{"compound": "cubic SrMgNi₄", "space_group": "#216", "method": "DFT-r2SCAN", "density [g/cm³]": 6.46, "energy above competing phases [meV/atom]": 119, "cohesive energy [eV/atom]": 3.67, "states at Fermi level [per eV per atom]": 0.70}
{"compound": "cubic GeTe", "space_group": "#198", "method": "r²SCAN+D4", "density [g/cm³]": 5.88, "experiment": "GeTe (rhombohedral, low-temperature, R3m): density 6.2 g/cm³ (experimental density)"}
{"compound": "trigonal Ti₃Ru₂Os", "space_group": "#164", "method": "TPSS", "computed band gap [eV]": 0.00}
{"compound": "orthorhombic KCaBr₃", "space_group": "#63", "method": "r²SCAN+rVV10", "formation energy [eV per atom]": -2.21}
{"compound": "cubic BAs", "space_group": "#216", "system": "(001) biaxial strain, ε = +2.25%", "method": "PBE+D3", "volume [Å³ per atom]": 14.2, "experiment": "unstrained BAs (F-43m): volume 13.63 Å³/atom (diffraction)"}
{"compound": "tetragonal Ba₂CaN₂", "space_group": "#139", "method": "PET-OMat-S (machine-learned potential)", "shear modulus (Hill average) [GPa]": 18.46, "Young's modulus (Hill average) [GPa]": 47.89, "elastic constant C11 [GPa]": 63.62, "elastic constant C12 [GPa]": 11.07, "elastic constant C13 [GPa]": 36.23, "elastic constant C33 [GPa]": 78.57}
{"compound": "rhombohedral PH₂F₃", "space_group": "#146", "method": "r²SCAN+D4", "density [g/cm³]": 1.87}
{"compound": "MgCdZn6O8", "space_group": "Imm2", "method": "MACE-MPA-0 (machine-learned potential)", "shear modulus (Hill average) [GPa]": 28.18, "Young's modulus (Hill average) [GPa]": 77.58, "highest zone-centre vibration of the computed cell [cm⁻¹]": 548.3, "energy of mixing from MgZn3O4 and CdZn3O4 in the Amm2 structure [meV/atom]": 2.653}
{"compound": "cubic Ce₃AlN", "space_group": "#221", "method": "DFT-PBEsol", "largest atomic moment [μB]": 0.52, "magnetisation [T]": 0.22, "size of the spin polarisation at Fermi level [%]": 33, "lead of parallel spins over the best other order [meV per magnetic atom]": 14}
{"compound": "Ta3Ni", "space_group": "Pm-3m", "method": "DFT-PBEsol", "remark": "without LO-TO splitting", "highest zone-center phonon frequency [cm⁻¹]": 195}
{"compound": "tetragonal KMgSb", "space_group": "#129", "method": "HSEsol", "formation energy [eV per atom]": -0.70}
{"compound": "monoclinic CdSb₂S₃I₂", "space_group": "#12", "method": "r²SCAN+rVV10", "exfoliation energy [meV/Å²]": 18.4}